Calculations on TaSi₂(0001) (P6₄22) on AuI(001) (P4₂/ncm) with r2SCAN+rVV10 yield a shortest interatomic distance across the interface of 2.78 Å and an interface dipole of -0.173 eV.

Calculations on C₆H₁₀Ba₂O₁₂S₂ (space group P2₁/m) with HSE06 hybrid DFT yield a calculated bandgap of 4.8 eV.

With HSEsol, we obtain for MnP-type nickel monosilicide a bulk modulus K of 197 GPa. As measured, it has a bulk modulus of 165 GPa (powder, 300 K, synchrotron X-ray diffraction in a diamond anvil cell).

With r2SCAN meta-GGA, we obtain for a (10-14)-oriented surface of CePaC₂ (space group R-3m) a surface energy per unit area of 0.9 J/m².

With r2SCAN meta-GGA, we obtain for Ce₂ZrSe₅ (space group Pnma) a pressure coefficient of the band gap dE_g/dP of -42.6 meV/GPa, a calculated dE_g/d ln V of 2.74 eV, a calculated dE_g^dir/d ln V of 2.74 eV, a logarithmic volume derivative of the magnetic moment of 0.12 and a bulk modulus B of 64.3 GPa.

With WC, we obtain for CsScSTe (space group R3m) a volume of 29 Å³ per atom.

Calculations on ordered Ge₀.₂₅Si₀.₇₅O₂ (space group P-4) with SevenNet-l3i5+D3(BJ) (machine-learned potential) yield a formation energy of -2.5 eV per atom.

With r2SCAN+rVV10, we obtain for anti-Ruddlesden–Popper Ca₄As₂O a ρ_calc of 3.46 g/cc and a cohesive energy Ec of 4.53 eV per atom.

Calculations on Ba3Ni4Ga2 (space group C2/m) with r2SCAN meta-GGA yield a Ba 5p electron count per atom (filled states) of 6.0, an occupied Ba 5p band center relative to the Fermi level of -13.91 eV, a Ni 3d electron count per atom (filled states) of 9.0, an occupied Ni 3d band center relative to the Fermi level of -1.59 eV, a Ga 4s electron count per atom (filled states) of 1.5 and an occupied Ga 4s band center relative to the Fermi level of -6.67 eV.

Calculations on CsNdCdTe₃ (space group Cmcm) with HSE06 hybrid DFT (remark: 4f levels left out) yield a calculated Eg^dir of 2.22 eV, a calculated E_gap with SO coupling of 1.90 eV and a calculated SOC-corrected minimum direct gap of 1.98 eV.

With r2SCAN with spin–orbit coupling, we obtain for Sr₄SbAsO (space group I4mm) an undoped electrical conductivity over relaxation time at 900 K of 0.0011 ×10¹⁸ per Ω m s.

With r2SCAN+rVV10, we obtain for Ba₄Pt (space group P2/m) a density of states at the Fermi energy of 0.50 per eV per atom.

With r2SCAN+rVV10, we obtain for Cu₃TaTeS₃ (space group R3m) a formation energy of -0.6 eV per atom.

With r2SCAN meta-GGA, we obtain for Hf2Ni2Cu (space group P4/mbm) a resistivity–mean free path product along the worst axis of 14.6 ×10⁻¹⁶ Ω m².

With r2SCAN meta-GGA, we obtain for Co₁₆Ir₃ (space group P-3m1) a ρ_calc of 11.43 g/cc, a cohesive energy Ec of 5.04 eV per atom and a Fermi-level density of states of 0.78 per eV per atom.

With MS-PBEl, we obtain for NpIr₂Si₂ (space group P4/nmm) (under uniaxial strain of +1.5% in the [001] direction) (remark: not the ground state) a magnetization M of 0.7 μ_B/atom.

With r2SCAN with spin–orbit coupling, we obtain for zirconium disulphide (ZrS₂) (space group Fd-3m) a spin-orbit split-off energy of 0.11 eV, a valence-band spin splitting Δv of 0.00 meV, a valence-band spin-splitting coefficient α of 0.00 eV Å, a spin-orbit-induced spin splitting in the conduction band of 0.00 meV and a CB spin-splitting coefficient α of 0.00 eV Å.

Calculations on chlorine on the oxygen site (site 3 of 3) in lutetium digermanate (Lu₂Ge₂O₇) (space group C2/m) (sublattice concentration 1/21) with r2SCAN+D3(BJ)-ATM (remark: doubtful: it includes the strain energy of another functional's geometry) yield a ΔE_sub of 3.7 eV.

Calculations on ordered FeSe₁.₅S₀.₅ (space group Pm) with r2SCAN shifted to the HSE06 gap yield a calculated absorption onset energy minus bandgap of 0.39 eV, an E_onset (direct absorption, α = 10/μm) of 2.11 eV, a linear absorption coefficient (direct transitions, 589 nm) of 9.2 per μm and an ideal PCE at 0.5 μm absorber thickness (direct transitions only) of 17.4 %.

Calculations on holes in SrCaMgP2 (space group Cmc21) with r2SCAN with spin–orbit coupling yield a Seebeck coefficient at 300 K and a carrier concentration of 1e+18 cm⁻³ of 452 uV/K, a Seebeck coefficient at 300 K and a carrier concentration of 1e+19 cm⁻³ of 258 uV/K, a Seebeck coefficient at 300 K and a carrier concentration of 1e+20 cm⁻³ of 99 uV/K and a Seebeck coefficient at 300 K and a carrier concentration of 1e+21 cm⁻³ of 44 uV/K.

Calculations on La₂NiIrO₆ (space group P-1) with r2SCAN+U yield an electric field gradient Vzz at La of 11.6 ×10²¹ V/m², a lanthanum electric field gradient (EFG) asymmetry parameter of 0.74, a magnitude of the La quadrupole coupling constant of 57.7 MHz, a La NQR frequency ν_NQR (highest line) of 11.6 MHz, an electric field gradient Vzz at Ni of -1.60 ×10²¹ V/m² and a nickel electric field gradient (EFG) asymmetry parameter of 0.24.

With SevenNet-0 (machine-learned potential), we obtain for In6AlSb7 (space group R3m) (+1.5% uniaxial strain along [1-100]) a strain energy Es of 0.932 meV per atom and a uniaxial stress (+ tensile, − compressive) of 0.565 GPa.

Calculations on RbCuUTe₃ (space group Cmcm) with r2SCAN+rVV10 yield a ΔE_hull of 0.0 meV per atom, a cohesive energy Ec of 4.03 eV per atom, a ρ_calc of 6.48 g/cc and a formation energy with SOC of -0.944 eV per atom.

With r2SCAN meta-GGA, we obtain for K₄OsO₆ (space group R-3c) an electron density-of-states effective mass of 15 mₑ, a 300 K effective density of conduction-band states NC of 1.4e+21 cm^-3, an energy of the next conduction band above the lowest one of 0.00 eV, a hole effective mass of 23 mₑ, a hole density-of-states effective mass of 21 mₑ and a Nv at 300 K of 2.3e+21 cm^-3.